At the DFT (r2SCAN) level, AgZn6Ga2 (Immm) shows a volume-normalized absorption cross section of a small nanosphere in water (400–700 nm) of 7.8 μm²/μm³ and a volume-normalized absorption cross section of a small nanosphere in water (700–1350 nm) of 3.3 μm²/μm³.
At the DFT (r2SCAN) level, Cu2MnGaSe4 (copper manganese gallium selenide) (I-42m) shows a formation energy from the elements of -0.57 eV atom⁻¹.
At the r²SCAN + SOC level, holes in PbS (Pm-3m) (remark: The undoped crystal's own electrons and holes change the coefficient by 10 μV/K or more up to 10²¹ per cm³ at 300 K, up to 10²¹ at 600 K and up to 10²¹ at 900 K, and the second set's often at heavier doping and lower temperature too. Those values hang on the overlap, and on giving electrons and holes the same relaxation time. r2SCAN can close a real gap. HSE06 gives these bands no gap) shows a thermoelectric power at 900 K and a carrier density of 1e+18 cm⁻³ of 81 μV K⁻¹, a thermoelectric power at 900 K and a carrier density of 1e+19 cm⁻³ of 81 μV K⁻¹, a thermoelectric power at 900 K and a carrier density of 1e+20 cm⁻³ of 83 μV K⁻¹ and a thermoelectric power at 900 K and a carrier density of 1e+21 cm⁻³ of 88 μV K⁻¹.
According to r²SCAN+rVV10, BiAuO2 (bismuth gold oxide) (P21/m) has a specific heat capacity at constant volume cV (T = 298 K) of 0.194 J g⁻¹ K⁻¹.
At the OFR2 level, intermetallic TaW4 (I4/m) shows a formation energy from the elements of -0.08 eV atom⁻¹.
According to PET-OMat-S (machine-learned potential), Au replacing Mg (site 2 of 2) in ordered Mg0.5Hg0.5S (Cm) (1 in every 8 substituted) has a ΔE_sub of 3.60 eV.
According to DFT (r2SCAN), PbZnS2O8 (P-3) has a formation energy from the elements of -1.61 eV atom⁻¹.
According to r²SCAN+rVV10, HgCd2Te2Se (Cmc21) has a ρ_calc of 6.45 g/cm³, a ΔE vs. competing phases of 35 meV atom⁻¹ and an E_coh of 2.27 eV atom⁻¹.
According to DFT (r2SCAN), Ni3Al15Ge4 (nickel aluminum germanide) (Im-3m) has a Ni 3d partial density of states at the Fermi level per eV per Ni atom of 0.10, an Al 3p partial density of states at the Fermi level per eV per Al atom of 0.15, a Ge 4s partial density of states at the Fermi level per eV per Ge atom of 0.022 and a Ge 4p partial density of states at the Fermi level per eV per Ge atom of 0.33.
At the DFT (r2SCAN) level, BiAl2SbO8 (Cmmm) shows a Pugh's ratio B/G of 1.80, a speed of longitudinal sound waves of 7.42 km/s, a shear wave velocity of 4.20 km/s, an average sound speed v_avg of 4.67 km/s, a Debye temperature of 631 K and a κL,min of 1.8 W/(m·K).
According to DFT (r2SCAN), PtInSi (platinum indium silicide) (P4/nmm) has a D(E) averaged from about 0.4 eV below to about 0.4 eV above EF of 0.308 states/eV per atom.
At the DFT (r2SCAN) level, Cu3InO6 (copper indium oxide) (P-1) shows a ρ_calc of 5.22 g/cm³ and an E_coh of 4.00 eV atom⁻¹.
At the r²SCAN+rVV10 level, C17H14Cl2N2O2 (P-1) shows a DOS effective mass md* of the conduction band of 4.5 m0, a conduction-band effective DOS at 300 K of 2.4e+20 per cm³, an energy distance from the lowest conduction band to the next of 0.13 eV, a hole effective mass of 1.2 m0, a mh* (DOS) of 2.6 m0 and an effective valence band density of states (300 K) of 1.1e+20 per cm³.
At the hybrid DFT (HSE06) level, positive charge carriers (holes) in α-LiErO2 shows a maximum S²σ/τ at 300 K of 76 ×10¹⁰ W/(m K² s), a maximum S²σ/τ at 600 K of 130 ×10¹⁰ W/(m K² s) and a maximum S²σ/τ at 900 K of 150 ×10¹⁰ W/(m K² s).
According to DFT (r2SCAN), LiZnP (F-43m) (-2% biaxial strain in the (111) plane) has a lattice parameter a of 5.641 Å, a ρ_calc of 3.823 g/cm³, a mean nearest-neighbor separation of 2.431 Å, a shortest Li–neighbor distance in the first coordination shell of 2.434 Å, a longest Li–X distance (X = first-shell neighbor) of 2.469 Å and an out-of-plane strain ε⊥ for the (111) orientation of 0.757 %. Measurements on unstrained LiZnP (F-43m) find a = 5.751 Å (powder, X-ray diffraction).
At the DFT (r2SCAN) level, intermetallic Pd3Pt (P-6m2) shows a magnitude of ms(Pd) with SOC of 0.35 Bohr magnetons, a magnitude of ms(Pt) with SOC of 0.27 Bohr magnetons and a total spin magnetic moment with spin-orbit coupling of 1.27 μB per formula unit.
At the DFT (r2SCAN) level, SnSbF6 (Fm-3m) shows an unscreened intraband plasma energy of 2.84 eV, an energy of the lowest plasmon mode of 1.58 eV, an interband absorption onset energy of 2.32 eV, a width of the transparent window on the high-energy side of the plasmon of 0.74 eV, a solar energy absorption of an opaque layer of 62 % and a fraction of daylight transmitted by a 10-nm-thick film of 92 %.
According to r²SCAN+rVV10, Cmcm Gd3NbO7(111) on I-42d CuGaS2(101) has an interfacial work of separation of 1.50 J m-2 and a minimum atom–atom distance between film and substrate of 1.82 Å.
According to r²SCAN+SOC, intermetallic Zr2Ir3Cd2 (R-3m) (-1.2% [1-100] uniaxial strain) has a D(E) averaged from about 0.2 eV below to about 0.2 eV above EF of 0.458 states/eV per atom.
According to r²SCAN with HSE06 band edges, a Cu interstitial defect in beta-antimony sesquioxide (defect formation energy minimized over growth conditions) has a charge-state +1 formation energy (EF at the VB maximum) of -0.28 eV, a charge-state 0 formation energy (EF at the VB maximum) of 2.54 eV and a charge-state -1 formation energy (EF at the VB maximum) of 4.82 eV.
According to r²SCAN+rVV10, I4/mmm Sr3Ti2O7(001) on Fm-3m MgO(100) has an interfacial work of separation of 0.565 J m-2, a minimum atom–atom distance between film and substrate of 2.19 Å and an interface dipole (ID) of -0.989 eV.
At the DFT (r2SCAN) level, Li2Au4AlSn (R-3m) shows a formation energy from the elements of -0.46 eV atom⁻¹.
At the PET-OMat-S (machine-learned potential) level, intermetallic Mg3Hf2Ru (P4/mmm) shows a frequency of the lowest Γ-point optical mode (negative values denote imaginary frequencies) of 45.37 cm⁻¹.
At the DFT (r2SCAN) level, SrCuGaGe2 (I-4m2) shows a ρ_calc of 6.15 g/cm³.
According to HSE06 + SOC, HfSeS (P3m1) has an undoped a-axis Seebeck coefficient at 900 K of -29 μV K⁻¹ and a Seebeck tensor component Scc at 900 K without doping of 448 μV K⁻¹.
According to DFT (r2SCAN), Au4InP10 (gold indium phosphide) (R3m) has a stiffness matrix element C11 of 157 GPa, a stiffness matrix element C12 of 67.0 GPa, a stiffness matrix element C13 of 48.9 GPa, a stiffness matrix element C33 of 189 GPa, a stiffness matrix element C44 of 37.2 GPa and a stiffness matrix element C14 of 13.0 GPa.
According to r²SCAN+U, monoclinic divanadium trioxide has a stiffness matrix element C46 of -17.4 GPa.
At the WC level, disodium tetrachloromercurate (Cmmm) shows a theoretical E_gap of 2.80 eV.
At the DFT (r2SCAN) level, dibasic sodium phosphate (P21/c) shows an rms atomic displacement of sodium per Cartesian direction at 0 K of 0.069 Å, an rms atomic displacement of hydrogen per Cartesian direction at 0 K of 0.121 Å, an rms atomic displacement of phosphorus per Cartesian direction at 0 K of 0.045 Å and an rms atomic displacement of oxygen per Cartesian direction at 0 K of 0.065 Å.
At the r²SCAN+rVV10 level, CaGe3Se4 (Pm) shows a bulk modulus B0 of 40 GPa.
According to DFT (r2SCAN), Hf2ZrPd2 (P4/mbm) has a Fermi-level density of states of 0.76 per eV per atom.
According to DFT (r2SCAN), the intermetallic GdFeNi2Cu2 (201) surface (Cmmm) has a surface energy γ of 1.78 J m-2.